When MgMoO4 (C2/m) is measured, the volume is 13.23 Å³/atom (293 K, diffraction). With HSE, we obtain for wolframite-type magnesium molybdate [#13] a volume per atom of 10.8 Å3/atom.
With GGA-PBEsol, we obtain for ordered In0.5Sc0.5N [#115] a bulk modulus K of 141 GPa.
Calculations on KSb(BF4)F3 [#143] with GGA-PBE yield an enthalpy of formation of -2.71 eV/atom.
Calculations on V2Mo3Zn8Al7 [#139] with r²SCAN yield a volume per atom of 14.3 Å3/atom.
Calculations on BeZnSe2 [#160] (+1% biaxial strain in the (0001) plane) with GGA-PBEsol yield a lowest ω_opt(Γ) (< 0 if imaginary) of 73.01 cm⁻¹, a lattice thermal conductivity at 300 K, averaged over x, y and z of 21.46 W m⁻¹ K⁻¹, a κ_lat ⊥ c at 300 K of 23.03 W m⁻¹ K⁻¹, a lattice thermal conductivity κL along c at 300 K of 18.32 W m⁻¹ K⁻¹ and an isotropic average of the lattice thermal conductivity tensor at 300 K in the absence of isotopic disorder of 23.53 W m⁻¹ K⁻¹.
Calculations on Sr5Tl3 [#140] with r2SCAN+rVV10 yield a density ρ of 5.67 g/cm³.
With r²SCAN, we obtain for La2Be3Si [#191] a density ρ of 4.53 g/cm³, an energy above the lowest-energy combination of other phases of 195 meV per atom, a cohesive energy (E_coh) of 4.17 eV/atom and a N(EF) of 0.64 per eV per atom.
With r2SCAN+rVV10, we obtain for Rb2HgZnP2 [#44] a density ρ of 5.03 g/cm³ and a cohesive energy (E_coh) of 2.31 eV/atom.